| composition | unit cell volume, experimental |
|---|---|
| ErCrB4 (Pbam, 24 atoms per cell, polycrystal, powder X-ray diffraction) | 231.5 Å³, or 9.65 Å³ per atom |
| ZnSe (zincblende (B3), F-43m, 8 atoms per cell) | 181.9 Å³, or 22.74 Å³ per atom |
| Li (γ, fcc, Fm-3m, 4 atoms per cell, cold worked, below -201 C) | 84.49 Å³, or 21.12 Å³ per atom |
| LuBO3 (calcite, R-3c, hexagonal axes, 30 atoms per cell) | 339.2 Å³, or 11.31 Å³ per atom |
| Mo9Se11 (P63/m, 40 atoms per cell, 293 K, diffraction) | 931.7 Å³, or 23.29 Å³ per atom |
| LiNb3Bi4O14 (C2/c, 88 atoms per cell, 293 K, diffraction) | 1193 Å³, or 13.56 Å³ per atom |
| ThGeO4 (zircon type, I41/amd, Z = 4, X-ray diffraction) | 341.8 Å³, or 14.24 Å³ per atom |
| Lu2AlSi2 (Immm, 10 atoms per cell, diffraction) | 190.7 Å³, or 19.07 Å³ per atom |
| Co9S8 (pentlandite, Fm-3m, Z = 4) | 977.1 Å³, or 14.37 Å³ per atom |
| DyInAu2 (Fm-3m, Z = 4) | 326.4 Å³, or 20.40 Å³ per atom |
| LiFeAs (P4/nmm, Z = 2, X-ray powder diffraction) | 91.46 Å³, or 15.24 Å³ per atom |
| Pt (fcc, Fm-3m, 4 atoms per cell) | 60.35 Å³, or 15.09 Å³ per atom |
| H18PtC6N2Cl4 (P21/c, 62 atoms per cell, 293 K, diffraction) | 660.5 Å³, or 10.65 Å³ per atom |
| BaSi2O5 (Pnma, 32 atoms per cell, diffraction) | 481.5 Å³, or 15.05 Å³ per atom |
| CdSe (wurtzite, P63mc, Z = 2, powder, X-ray total scattering PDF refinement) | 112.2 Å³, or 28.06 Å³ per atom |
| HgS (zinc blende, F-43m, Z = 4, 298 K) | 200.3 Å³, or 25.04 Å³ per atom |